First-principles data

According to r2SCAN+rVV10, Bi$_{3}$SbTe$_{6}$ in R3m, no. 160 has a volume of 34 Å^3/atom.
According to r²SCAN, LaTe$_{3}$ in Cmcm, no. 63 has a volume of 33 Å^3/atom.
Experiment gives NbC (Fm-3m) a volume of 11.16 Å³/atom (diffraction). At the HSE06 level, NbC in Amm2, no. 38 shows a volume of 11 Å^3/atom.
According to r²SCAN, GdSiO in R-3m has a volume of 18 Å^3/atom.
In experiments on C5H6N2O5 (P-1) at ambient pressure, the volume is 9.51 Å³/atom (298 K, diffraction). At the r2SCAN+D3(BJ) level, C$_{5}$H$_{6}$N$_{2}$O$_{5}$ in P-1, no. 2 (under 6 GPa pressure) shows a volume of 7 Å^3/atom.
According to r2SCAN+rVV10, Zn2GaCr3Te8 in R-3m has a volume of 26 Å^3/atom.
At the vdW-DF2 level, RuFe$_{3}$Al$_{4}$ in P4/mmm, no. 123 shows a volume of 13 Å^3/atom.
At the GGA-PBEsol level, MgCdPd3Si in R3m (-0.8% uniaxial strain along [1-100]) shows a volume of 16 Å^3/atom.
At the r2SCAN+rVV10 level, CdTh$_{3}$Pa$_{2}$Te$_{4}$ in P4/mmm, no. 123 (without spin polarization) shows a volume of 27 Å^3/atom.
According to HSE06+D3, MgIn2SnO6 in P-3m1 has a volume of 13 Å^3/atom.
According to r2SCAN+rVV10, C13H10Br2N2O in P21212 has a volume of 11 Å^3/atom.
Experimentally, TiPtSn (F-43m) has a volume of 19.48 Å³/atom (diffraction). At the r2SCAN+rVV10 level, half-Heusler TiPtSn shows a volume of 20 Å^3/atom.
At the revPBE0 level, Rb$_{2}$LiTcO$_{4}$ in I-4, no. 82 shows a volume of 18 Å^3/atom.
According to r²SCAN, Sr$_{3}$Pt$_{3}$Ga$_{8}$ in C2/m, no. 12 has a volume of 20 Å^3/atom.
In the lab, NiAl (Pm-3m) shows a volume of 11.96 Å³/atom (diffraction). At the r²SCAN level, B2 NiAl shows a volume of 12 Å^3/atom.
According to r²SCAN, Y4GeSi3 in Pmm2 has a volume of 22 Å^3/atom.